Computed values

Compound & Symmetry & System & Method & Result & lab value \\
\hline
AgHgMnI$_{5}$ & No. 4 & - & r²SCAN+rVV10 & crystal density 5.84 g cm⁻³; E$_{compound}$ − E$_{competing}$ phases 74 meV/atom; cohesive energy E$_{c}$ 2.25 eV/atom & - \\
3R-CaSi2 & R-3m & - & PET-OMat-S (machine-learned potential) & volume per atom 22.6 Å^3/atom & CaSi2 (P-3m1): volume 22.25 Å³/atom (diffraction) \\
Mg4TeSe3 & Cm & - & LDA & m$_{e}$* 0.19 mₑ & - \\
LiMnIrSb & No. 216 & - & r²SCAN & crystal density 10.14 g cm⁻³; E$_{compound}$ − E$_{competing}$ phases 80 meV/atom; cohesive energy E$_{c}$ 4.07 eV/atom; Fermi-level density of states 0.22 per eV per atom & - \\
ZnTe:Sb ([Sb] = 10^17.75 cm⁻³, growth temperature 1000 °C, anion share 0.2) & - & - & VASP (PBEsol with hybrid band edges) & log10 of the hole concentration in cm⁻³ 17.26; log10 of the solubility limit in cm⁻³ 18.96; supersaturation expressed as a chemical potential difference -0.557 eV & - \\
AgCuBr$_{2}$ & No. 115 & - & r²SCAN & crystal density 5.25 g cm⁻³; E$_{compound}$ − E$_{competing}$ phases 45 meV/atom; cohesive energy E$_{c}$ 2.73 eV/atom & - \\
CrS & No. 87 & - & HSE06+D3 & calculated smallest direct band-gap energy E$_{g}$,dir 1.32 eV; crystal density 3.80 g cm⁻³ & CrS (phase not stated): density 4.091 g/cm³ (x-ray) \\
NaCaPdH$_{6}$ & No. 216 & - & PBEsol with the coupling to phonons & Sommerfeld constant γ 4.72 mJ/(mol K²) & - \\
SnSi$_{3}$ & No. 115 & on the lattice of GeSi3 & r²SCAN & mean nearest-neighbour (NN) spacing 2.339 Å; mean distance between the tin site and the 4 closest atoms 2.465 Å & - \\
CaC$_{2}$ & No. 139 & at 5 GPa & PBEsol & dilatation ΔV/V -7.016 % & - \\
YGa$_{2}$ & No. 191 & - & r²SCAN+rVV10 & volume per atom 20.6 Å^3/atom & volume 21.10 Å³/atom (diffraction) \\
Li$_{7}$BaCd & No. 123 & - & r²SCAN+rVV10 & volume per atom 25.4 Å^3/atom & - \\
Rb$_{2}$TiMoF$_{6}$ & No. 225 & - & PBE & enthalpy of formation -2.31 eV/atom & - \\
Zr$_{4}$N$_{3}$ & No. 139 & - & r²SCAN & crystal density 6.97 g cm⁻³; cohesive energy E$_{c}$ 6.98 eV/atom; Fermi-level density of states 0.477 per eV per atom & - \\
Ba$_{4}$Cl$_{5}$F$_{3}$ & No. 215 & - & LDA & m$_{e}$* 0.46 mₑ & - \\
SrSO$_{4}$ & No. 88 & - & an optimally tuned hybrid with spin-orbit coupling & calculated energy band gap 10.18 eV & - \\
HfZr2S & P-6m2 & - & PBEsol, Reuss's bound at 300 K & PBEsol-calculated K$_{Reuss}$ at 300 K 116 GPa & - \\
BaFeRhAs$_{2}$ & No. 119 & - & r²SCAN & volume per atom 21.4 Å^3/atom & - \\
Pt2AgSn2 & P-3m1 & - & r²SCAN & volume per atom 19.9 Å^3/atom & - \\
t-LaNbO$_{4}$ & - & - & PBE0 & calculated smallest direct band-gap energy E$_{g}$,dir 6.67 eV; crystal density 5.81 g cm⁻³ & LaNbO4 (C2/c): optical gap 4.35 eV (from a fit that allows for excitons, at an unstated temperature, by diffuse reflectance, on a powder); LaNbO4 (monoclinic, C2/c): density 5.906 g/cm³ (powder, X-ray density, XRD unit cell) \\
SnCdSe$_{2}$ & - & two-dimensional structure, +3% uniaxial strain along a shortest lattice vector & HSE06@PBE & calculated E$_{g}$^dir 2.119 eV & - \\
YRu3B2 & P6/mmm & - & PBE & volume per atom 13.2 Å^3/atom & volume 13.13 Å³/atom (diffraction) \\
RaBiO$_{2}$I & No. 63 & - & r²SCANh & magnetic moment per atom 0.00 μB/atom & - \\
CsSnBr$_{3}$ & No. 167 & - & r²SCAN+rVV10 & volume per atom 38.2 Å^3/atom & - \\